{"compound": "ZnBeTe2", "space_group": "#8", "method": "r2SCAN and r2SCAN+rVV10", "static dielectric constant ε0": 9}
{"compound": "Ca2Pd3Ag", "space_group": "#194", "method": "DFT (r2SCAN)", "Ca-3d N(EF) per eV per Ca atom": 0.27, "Pd-4d N(EF) per eV per Pd atom": 0.23, "Ag-4d N(EF) per eV per Ag atom": 0.059}
{"compound": "CuHg2InTe4", "space_group": "Cm", "system": "+3.6% biaxial strain in the (010) plane", "method": "N12", "energy relative to the unstrained structure [meV atom⁻¹]": 17.09, "avg. in-plane stress (+ = tension) [GPa]": 2.375}
{"compound": "NbGe", "space_group": "P213", "system": "(001) surface, 15.3 Å film", "method": "DFT (r2SCAN)", "vacuum work function [eV]": 4.1}
{"compound": "Yb2(C2O4)(HPO3)2·4H2O", "space_group": "#2", "method": "DFT (r2SCAN)", "saturation magnetization [T]": 0.077}
{"compound": "MgHg2S3", "space_group": "#36", "system": "Hg vacancy defect, growth conditions most conducive to defect formation", "method": "r2SCAN+rVV10 with HSE06 band edges", "remark": "further charges may be stable", "E_form at the VBM (q = +4) [eV]": 0.31, "E_form at the VBM (q = +3) [eV]": 0.44, "E_form at the VBM (q = +2) [eV]": 0.62, "E_form at the VBM (q = +1) [eV]": 1.83, "E_form at the VBM (q = 0) [eV]": 2.17, "E_form at the VBM (q = -2) [eV]": 3.80}
{"compound": "USi2", "space_group": "I41/amd", "method": "DFT (r2SCAN)", "volume per atom [Å³ per atom]": 19, "observed": "volume = 18.14 Å³/atom (diffraction)"}
{"compound": "TiRhSn", "space_group": "P63/mmc", "method": "DFT (r2SCAN)", "zz component of the Ti electric-field-gradient tensor in its principal axis system [×10²¹ V/m²]": -3.87, "Ti quadrupolar asymmetry parameter ηQ": 0.00, "Ti quadrupolar coupling constant CQ (absolute value) [MHz]": 23.1, "highest zero-field quadrupole resonance frequency of the Ti nuclei [MHz]": 4.95, "zz component of the Rh electric-field-gradient tensor in its principal axis system [×10²¹ V/m²]": 6.02, "Rh quadrupolar asymmetry parameter ηQ": 0.00}
{"compound": "Tl2ThF6", "space_group": "#189", "method": "DFT (r2SCAN)", "density of states effective mass for electrons [m_e]": 0.74, "effective density of states for electrons at T = 300 K [cm⁻³]": 1.6e+19, "energy of the next conduction band above the lowest one [eV]": 1.42, "hole eff. mass [m_e]": 2.5, "hole density-of-states effective mass [m_e]": 6.4, "hole effective density of states (Nv) at 300 K [cm⁻³]": 4.1e+20}
{"compound": "Sr8Sb4OF2", "space_group": "I4/mmm", "method": "r2SCAN with spin–orbit coupling", "intrinsic a-axis conductivity per unit relaxation time (σa/τ) at T = 600 K [×10¹⁸ per Ω m s]": 6.9e-05, "intrinsic a-axis conductivity per unit relaxation time (σa/τ) at T = 900 K [×10¹⁸ per Ω m s]": 0.0054, "intrinsic electrical conductivity in the c direction divided by the relaxation time at 600 K [×10¹⁸ per Ω m s]": 3.6e-06, "intrinsic electrical conductivity in the c direction divided by the relaxation time at 900 K [×10¹⁸ per Ω m s]": 0.00022}
{"compound": "CaSiF6", "space_group": "Pn-3", "method": "a hybrid's calculation of manganese's light (HSE06 ΔSCF on r2SCAN+U's structure, scaled to measurement)", "photon energy of Mn(II) emission [eV]": 2.5}
{"compound": "In2Ga2NSb3", "space_group": "#166", "method": "DFT (LDA)", "remark": "doubtful", "electronic density of states near the Fermi level (within about 0.2 eV) [states/eV per atom]": 0.412}
{"compound": "MgAu2", "space_group": "Cmcm", "method": "DFT (r2SCAN)", "5d orbital population per Au atom (occupied states)": 9.8, "centre of gravity of the occupied Au 5d states with respect to the Fermi energy [eV]": -4.63}
{"compound": "YHf2N2", "space_group": "#71", "method": "DFT (r2SCAN)", "formation energy from the elements [eV/atom]": -1.6}
{"compound": "Ti2PtPd3", "space_group": "Pmm2", "method": "DFT (PBEsol)", "formation energy from the elements [eV/atom]": -0.7}
{"compound": "ordered RbSnSb0.5P0.5", "space_group": "#156", "method": "r2SCAN+rVV10", "formation energy from the elements [eV/atom]": -0.4}